Calculated properties

Compound & Space group & Case & Functional & Remark & Result & lab value \\
\hline
cobalt(I) fluoride & Fm-3m, #225 & - & r2SCAN+U & - & ρ 5.71 g/cm^3; signed distance to the hull of all other phases (positive above) 753 meV per atom; electronic density of states at the Fermi level N(E_F) 0.42 per eV per atom & - \\
Cs2NaTlW2O8 & P-3m1, #164 & - & DFT-HSE06 & - & theoretical electronic band gap 6.03 eV & - \\
antimony sesquioxide & P21/c, #14 & - & DFT-r2SCAN & - & ρ 5.11 g/cm^3; signed distance to the hull of all other phases (positive above) 48 meV per atom; crystal binding energy relative to isolated atoms 4.08 eV/atom & Sb2O3 (phase not stated): cohesive energy = 4.14 eV per atom (heats of formation); Sb2O3 (valentinite, Pccn): density = 5.76 g/cm³ \\
Rb2(N3)(OCN) & Fmm2 & - & DFT-HSE06 & - & theoretical direct gap E_g^dir 5.89 eV & - \\
CsCl-type caesium iodide & Pm-3m, #221 & - & GW (G₀W₀@PBE) & - & theoretical electronic band gap 5.57 eV & band gap = 6.2 eV \\
LiNbO2 & P63/mmc & - & r2SCAN+rVV10 & - & ρ 5.80 g/cm^3; signed distance to the hull of all other phases (positive above) -124 meV per atom; crystal binding energy relative to isolated atoms 6.18 eV/atom & - \\
RhIrS3 & P2/c, #13 & temperature: 300 & Boltzmann equation in PET-MAD, on a structure that the potential relaxed and DFT didn't & - & mean phonon thermal conductivity κ_ph at 300 K from the Peierls-Boltzmann equation with a learned interatomic potential 21.88 W/m-K; lattice contribution to the thermal conductivity at 300 K, maximum over all directions (Boltzmann transport, machine-learnt potential) 26.61 W/m-K; lattice thermal conductivity along the least conductive direction at 300 K (BTE, machine-learned potential) 16.11 W/m-K; κ_L,max/κ_L,min at 300 K (MLIP, BTE) 1.65; MLIP-BTE average κ_lat at 300 K with no isotope scattering 22.09 W/m-K; mean frequency-normalised phonon linewidth at 300 K from MLIP-based Boltzmann transport 0.4 % & - \\
carbon & R-3m, #166 & -1% equibiaxial strain in (0001) & rev-vdW-DF2 & - & volume 8.8 A^3/atom & unstrained C (Fd-3m): volume = 5.67 Å³/atom (diffraction) \\
γ-titanium monoaluminide & P4/mmm, #123 & 6 GPa & EAM (force field) & without LO-TO splitting & ω_max(Γ) 451 cm⁻¹ & - \\
α-quartz silicon(IV) oxide & P3121, #152 & +2.4% [0001] uniaxial strain & PBEsol+D3 & - & volume 11.8 A^3/atom & unstrained SiO2 (P3221): volume = 12.58 Å³/atom (298 K, diffraction) \\
double perovskite Ca2MnReO6 & - & - & DFT-HSE06 & - & theoretical electronic band gap 1.30 eV & - \\
Ag2NiMnO4 & P2/m, #10 & - & r2SCAN+U & - & ρ 6.93 g/cm^3; signed distance to the hull of all other phases (positive above) -51 meV per atom & - \\